First-principles data

C₅Fe₁₁Mo₆ (space group C2/m); DFT-r2SCAN; avg. Bader charge (Mo): 0.74 e; avg. Bader charge (Fe): 0.26 e; avg. Bader charge (C): -1.46 e
GaAs0.875Sb0.125/Al0.5Ga0.5As0.75Sb0.25 on GaAs(001); HSE06 + spin-orbit coupling; conduction band offset of Al₀.₅Ga₀.₅As₀.₇₅Sb₀.₂₅ with respect to GaAs₀.₈₇₅Sb₀.₁₂₅: 0.323 eV; valence band offset of GaAs₀.₈₇₅Sb₀.₁₂₅ with respect to Al₀.₅Ga₀.₅As₀.₇₅Sb₀.₂₅: 0.0650 eV; calculated bandgap of GaAs₀.₈₇₅Sb₀.₁₂₅: 1.06 eV; calculated bandgap of Al₀.₅Ga₀.₅As₀.₇₅Sb₀.₂₅: 1.44 eV
Cl₅HgNi (space group C2/c); DFT-HSE06; largest unsigned sphere-projected magnetic moment among nickel sites: 1.07 μB
F₆InLi₃ (space group P2₁/c); DFT-r2SCAN; electron effective mass m*: 0.75 m0
Cl₆SrTl₂V (space group R-3); r²SCAN+U+rVV10; E_above_hull: 46 meV per atom; density: 4.52 g cm⁻³; E_form (SOC): -1.738 eV atom⁻¹
FeNiSb₂Ti₂(0001) slab (space group R3m), top layer Sb, then Ni, from the bulk band edges; DFT-r2SCAN; surface electron affinity (EA): 4.05 eV
WP₂ (tungsten diphosphide) (space group Cmc2₁), strained +6.75% in shear between [010] and [100]; AM05; D(E) averaged from about 0.2 eV below to about 0.2 eV above EF: 0.179 states/eV per atom
AlPd₂Y (space group P6₃/mmc); DFT-r2SCAN; bulk modulus B: 113 GPa
Tl4As2O7 (space group P-3m1); DFT-r2SCAN; cell volume per atom: 18.1 Å^3/atom
AgSbSr (space group P-62m); r²SCAN+rVV10 (remark: metallic, and in good metals electrons carry most of the heat); Pugh's ratio B/G: 1.71; longitudinal speed of sound: 3.75 km s⁻¹; vt: 2.15 km s⁻¹; mean sound speed: 2.39 km s⁻¹; Debye temperature TD: 237 K; minimum lattice thermal conductivity κ_min: 0.50 W/m·K [lab value: AgSbSr (P63/mmc): longitudinal speed of sound 3.803 km/s (polycrystal, 295 K, ultrasonic pulse), transverse speed of sound 2.236 km/s (polycrystal, 295 K, ultrasonic pulse), Debye temperature 243 K (polycrystal, from elastic constants, from room-temperature ultrasonic sound velocities)]
Zr2Pd3Cu (space group P4mm), (100) surface, ending in half a plane of ZrPd2 over ZrPdCu; DFT-r2SCAN; vacuum work function: 4.17 eV
Li3TaO4 (space group Pmn21); DFT-HSE06; calculated electronic band gap: 7.03 eV [lab value: Li3TaO4 (alloy, Fm-3m): band gap 4.65 eV]
Ga₃HoRu (space group Pm-3m); DFT-r2SCAN; modulus of rigidity: 66.4 GPa; E: 169 GPa; ν: 0.27; density: 9.21 g cm⁻³; bulk modulus B: 124 GPa; universal anisotropy index A^U: 0.51
CaCuS₃Y (space group Pnma); r²SCAN shifted to the HSE06 gap; long-wavelength refractive index: 2.57; ε∞: 6.61; refractive index at a wavelength of 589 nm: 2.81; birefringence Δn at long wavelengths: 0.017; birefringence value (Δn) at λ = 589 nm: 0.103; direct absorption edge (α = 1 μm⁻¹): 2.27 eV
glassy (La₂O₃)₀.₇₂(Al₂O₃)₀.₂₈; r²SCAN+rVV10 (remark: a learned potential made the glass); minimum thermal conductivity κ_min at 300 K from the Cahill model: 0.76 W/m·K; Cahill-Pohl lower limit to the thermal conductivity at high T: 0.83 W/m·K; longitudinal sound velocity: 4.67 km s⁻¹; transverse sound velocity: 2.31 km s⁻¹
CdSn5Te6 (space group C2/m), +3% biaxial strain in the (001) plane; DFT-PBEsol; calculated electronic band gap: 0.00 eV